Y4InN5 (C2/m) | r²SCAN | calculated energy gap 1.21 eV
PtS2 (R-3m) | r²SCAN+rVV10 | calculated energy gap 1.15 eV [experimental value: PtS2 (P-3m1): band gap 0.95 eV]
Rb2HfTeO6 (Fm-3m) | HSE | calculated energy gap 3.98 eV
PbSbO2I (Cmcm) | HSE | calculated energy gap 2.54 eV [experimental value: PbSbO2I (alloy, I4/mmm): band gap 2.48 eV (UV/Vis diffuse reflectance)]
ZnHf2Zr3Ta2O16 (P-1) | HSE | calculated energy gap 4.58 eV
Fe2Co3Ir7 (Cmmm) | HSEsol | calculated energy gap 0.00 eV
HfVGa, slab model of the (100) surface, film thickness ~9 Å, plane indexed on the ordered lattice, Al replacing the outermost Ga atoms | GGA-PBEsol | calculated energy gap 0.00 eV
V2Co2SiGe (P-4m2) | MS2 | calculated energy gap 0.94 eV
VOF2 (Imm2), up-up-down-down magnetic structure | HSE06+D3(BJ) | calculated energy gap 3.58 eV
Cu2CdSiSe2Te2 (Fmm2), (100)-plane biaxial strain: -0.75% | r²SCAN50 | calculated energy gap 3.54 eV
BeB2O4 (I-4) | HSE | calculated energy gap 8.76 eV
Ti8ON4 (P-4m2) | HSE | calculated energy gap 0.00 eV
rhombohedral BiFeO3 (R3c), -1% uniaxial strain along [0001] | PBEsol+SOC | calculated energy gap 0.80 eV
Ba2AuN (Cmcm), under biaxial strain of +2% in the (001) plane, other dimensions fixed | r²SCAN | calculated energy gap 0.00 eV
CuAuAs2Te2 (P2_1/c) | HSE | calculated energy gap 0.64 eV
C8H12O2 (P-1) | HSE | calculated energy gap 6.74 eV
LaGaO2S (P4mm) | LDA | calculated energy gap 1.03 eV
Ti3MoWAl (I4/mmm) | HSE | calculated energy gap 0.00 eV
GdAgGa2Al (I-4m2) | HSE | calculated energy gap 0.00 eV
Cs2Ba2SbP (Cmm2) | r²SCAN+rVV10 | calculated energy gap 1.37 eV
wolframite-type InVO4 (P2/c), (100)-plane biaxial strain: -1.5% | HSE12s | calculated energy gap 3.44 eV
LiAlTe2 (I-42d) | HSE06+D3 | calculated energy gap 2.94 eV
NaMgBSe3 (Pnma) | HSEsol | calculated energy gap 2.87 eV
PbZn5Te6 (P3m1) | GGA-PBEsol | calculated energy gap 0.46 eV
MgInF5 (C2/c) | an optimally tuned hybrid with spin-orbit coupling | calculated energy gap 10.45 eV
alpha-ruthenocene (C10H10Ru), under +4.5% shear between [100] and [001] | r²SCAN50 | calculated energy gap 8.43 eV
NaCu3S2 (P-3m1) | HSE | calculated energy gap 1.90 eV
zinc-blende AlP (F-43m) | HSE | calculated energy gap 2.29 eV [experimental value: band gap 2.49 eV]
BiGa2Se4 (P4/nnc) | HSE | calculated energy gap 2.81 eV
full-Heusler FeCo2Ge, (001)-plane biaxial strain: +2% | mBEEF | calculated energy gap 0.00 eV
Cu2ZnSiTe2Se2 (Fmm2) | HSE | calculated energy gap 0.92 eV
Pb3Hg2Se2Te3 (R3m) | HSE | calculated energy gap 0.29 eV